Simulation summary

spinel MnCr2S4 (space group Fd-3m) by r2SCAN0 -> μ$_{spin}$(Mn) 4.36 Bohr magnetons, μ$_{spin}$(Cr) 2.95 Bohr magnetons; vs lab value: ordered moment = 4.7 μB (powder, for Mn, 4.2 K, neutron diffraction), ordered moment = 3 μB (for Cr, at 4.2 K, by neutron diffraction)
perovskite gadolinium manganite by DFT-r2SCAN -> μ$_{spin}$(Mn) 3.28 Bohr magnetons
mullite-type BiMn$_{2}$O$_{5}$ by vdW-DF3-opt2 -> μ$_{spin}$(Mn) 2.94 Bohr magnetons
MnSiO3 (space group P21/c) by DFT-PBEsol -> μ$_{spin}$(Mn) 4.01 Bohr magnetons
rock-salt MnO (space group Fm-3m) by r2SCAN+rVV10 -> μ$_{spin}$(Mn) 4.16 Bohr magnetons; vs lab value: ordered moment = 4.58 μB (for Mn)
scacchite (manganese chloride) (space group No. 166) by r2SCAN+D3 (remark: D3 may have made this false) -> μ$_{spin}$(Mn) 4.44 Bohr magnetons